First-principles data

Formula & Space group & Theory & Bulk modulus [GPa] & experimental value \\
\hline
IrAlS & Pmn2_1 & MACE-MPA-0 (machine-learned potential) & 113 & - \\
Sr2Ca2As2O & I4/mmm & r2SCAN & 57 & - \\
Ba2Pt3CuSi4 & P-4m2 & r2SCAN & 82 & - \\
LuScZnIn & I4/mmm & PBEsol & 76 & - \\
alpha-Li2O & - & r2SCAN+rVV10 & 89 & bulk modulus = 82 GPa (300 K, from elastic constants by inelastic neutron scattering) \\
ZrIr4Zn2Ga & P4/mmm & r2SCAN & 231 & - \\
Ca2Ni4GeP3 & P-4m2 & r2SCAN & 124 & - \\
C11H12ClN3S2 & P-1 & r2SCAN+rVV10 & 13 & - \\